DFT results

[HSE06] CsZn2InCl8 (cesium zinc indium chloride) in R-3: computed bandgap = 4.0 eV
[r2SCAN+rVV10] Ba3YTe4 (barium yttrium telluride) in P2/c: computed bandgap = 0.0 eV
[r2SCAN] HfFeCo intermetallic in Imma: computed bandgap = 0.0 eV
[MGGAC] HfMoN2 (hafnium molybdenum nitride) in P4/mmm, at the lattice parameters of TiMoN2: computed bandgap = 0.0 eV
[PBEsol] MgCd2ZnO4 (magnesium cadmium zinc oxide) in R3m, under +1.8% shear between [0001] and [11-20] (remark: doubtful: the gap is so narrow that the bands may be crossed or inverted): computed bandgap = 0.1 eV
[r2SCAN] NaIr(SO4)2 in C2/m: computed bandgap = 2.3 eV
[HSE06] Eu2OSb2Sr2 in I4/mmm: computed bandgap = 0.6 eV
[GW (G0W0 from HSE06)] calcium thioaluminate (CaAl2S4) in I422: computed bandgap = 5.7 eV [experiment: CaAl2S4 (Fddd): optical gap = 4.83 eV (at 13 K, by optical absorption, on a single crystal)]
[HSE06] C2H6NO4RbS2 in P21/c: computed bandgap = 7.1 eV
[r2SCAN] Fe7Pd3 in P-1: computed bandgap = 0.0 eV
[HSE06] LiNdTi2O6 (lithium neodymium titanium oxide) in Pmc21 (remark: 4f levels left out): computed bandgap = 4.7 eV
[r2SCAN+D3(BJ)] Mo2SSe2Te in R3m: computed bandgap = 0.5 eV
[r2SCAN+U] Sr3ZrV2O9 (strontium zirconium vanadium oxide) in C2: computed bandgap = 0.7 eV
[HSE06] Pb3GeO5 in P21: computed bandgap = 3.3 eV
[PBEsol] K2SnF6 in Fm-3m: computed bandgap = 5.4 eV
[evGW@r2SCAN] wurtzite boron phosphide in P63mc, +1% uniaxial strain parallel to [11-20]: computed bandgap = 1.9 eV [experiment: unstrained BP (zinc blende, F-43m): band gap = 2.0 eV]
[HSE06] BaBeNpS4 (barium beryllium neptunium sulfide) in P21/m: computed bandgap = 1.4 eV
[HSE06] LiNbO3-type ZnSnO3 in R3c, +2.25% uniaxial strain along [0001]: computed bandgap = 3.0 eV [experiment: unstrained ZnSnO3 (R3c): band gap = 3.4 eV]
[r2SCAN] Ba3Pd4Au4 intermetallic in I-43m: computed bandgap = 0.0 eV
[HSE12s] Zn2InN (zinc indium nitride) in P63/mmc: computed bandgap = 0.0 eV
[LDA] NaLi2PBr6 in R-3: computed bandgap = 2.8 eV
[r2SCAN+SOC] GePtRu3Si3 in P4mm: computed bandgap = 0.0 eV
[DD-PBE0] H5NF2 in Imm2: computed bandgap = 13.0 eV
[r2SCAN0] CdPb2STe2 in P-3m1: computed bandgap = 1.5 eV